Computed values

Task: estimate the r²SCAN+rVV10 shifted to the HSE06 gap result for C8H8Br2 (P21/c).
Answer: refractive index in the long-wavelength limit 1.87, electronic contribution to the dielectric constant 3.50, real part of the complex refractive index at 589 nm 1.93, optical birefringence (λ → ∞) 0.302, birefringence Δn at 589 nm 0.365 and Abbe number 18

Task: estimate the r²SCAN+rVV10 result for triclinic Pr3CBr5 (P-1, No. 2).
Answer: C45 3.6 GPa, C46 -2.5 GPa and C56 0.8 GPa

Task: estimate the DFT (r2SCAN) result for Ca3Pb(CO3)4 (R32).
Answer: hull distance 12 meV/atom, energy of cohesion 5.87 eV/atom, crystal density 3.60 g/cm3 and formation energy E_f calculated with spin–orbit coupling (SOC) -2.169 eV/atom

Task: estimate the r²SCAN+rVV10 result for monoclinic Bi2Sr6AsS (P21/c, No. 14).
Answer: electronic density of states at the Fermi level N(E_F) 0.28 per eV per atom

Q: What does r²SCAN+rVV10 with HSE06 band edges give for the BAs(110)/As2Se3(010) interface?
A: The valence band offset ΔE_v (positive if lower in As2Se3) is 0.59 eV and the conduction band offset ΔE_c (positive if lower in As2Se3) is 0.38 eV.

Task: estimate the hybrid DFT (HSE06) result for the AgInS2(110)/AlInP2(100) [zincblende (110)] interface (remark: not checked against measurements).
Answer: valence band offset ΔE_v (positive if lower in AlInP2) -0.46 eV and conduction band offset ΔE_c (positive if lower in AlInP2) -1.19 eV

Q: What does r²SCAN+rVV10 give for monoclinic ZrPdBaSe3 (P21/m, No. 11)?
A: The mean Bader charge on barium atoms is 1.41 e, the mean Bader charge on palladium atoms is -0.23 e, the mean Bader charge on zirconium atoms is 1.96 e and the mean Bader charge on selenium atoms is -1.05 e.

Q: What does hybrid DFT (HSE06) give for rhombohedral SrNa2GeS4 (R3c, No. 161)?
A: The calculated E_g (direct) is 3.85 eV.
In experiments on it, the band gap is 3.8 eV (powder, optical absorption edge).

Task: estimate the r²SCAN+rVV10 result for the (101) tetragonal Ba4RbSb3O surface (I4/mcm, No. 140) (terminated by a half-occupied layer of RbBa2 over Sb, from the bulk band edges).
Answer: surface EA 1.58 eV

Q: What does r²SCAN+rVV10 shifted to the HSE06 gap give for monoclinic Bi3LaSe6 (P21/m, No. 11)?
A: The principal index of refraction at λ = 589 nm with vibration direction 42° from c is 4.23, the RI at 589 nm (along b) is 4.25 and the refractive index n at 23° from [100] (λ = 589 nm) is 4.45.

Task: estimate the r²SCAN+U result for orthorhombic CuPbO2Cl (Cmcm, No. 63).
Answer: O 2p orbital occupancy per atom 4.9, band center ε_2p − E_VBM of occupied O states -3.08 eV, Cl 3p orbital occupancy per atom 5.5 and band center ε_3p − E_VBM of occupied Cl states -1.86 eV

Task: estimate the DFT (r2SCAN) result for orthorhombic V2P (Pnma, No. 62).
Answer: C44 138 GPa, C55 104 GPa and C66 142 GPa

Q: What does r²SCAN+DMFT at 600 K with a fixed double counting, paramagnetic give for NiPd4Cu3 (Im-3m) (double counting: fixed, bands: r2scan, kelvin: 600)?
A: The DMFT-calculated electronic gap of the paramagnet is 0.0 eV, the DMFT long-time local moment along one axis in the paramagnetic state, maximum over sites is 0.50 μB and the largest DMFT instantaneous on-site magnetic moment (z component) is 1.04 μB.

Task: estimate the r²SCAN+U result for triclinic CoMoO3(SeO3)·H2O (P-1, No. 2).
Answer: max. atomic-sphere spin moment m_s 2.62 μB

Task: estimate the DFT (r2SCAN) result for Fe2CoPd3 (Cmmm).
Answer: magnetization M 1.59 μB/atom

Task: estimate the DFT (r2SCAN) result for monoclinic Zn3Rh2Mg (P21/m, No. 11) (remark: metallic, and in good metals electrons carry most of the heat).
Answer: ratio of bulk modulus to shear modulus 2.91, longitudinal sound velocity 4.87 km/s, transverse sound velocity 2.37 km/s, average sound speed v_avg 2.66 km/s, θ_Debye 328 K and minimal lattice thermal conductivity (k_min) 0.92 W m-1 K-1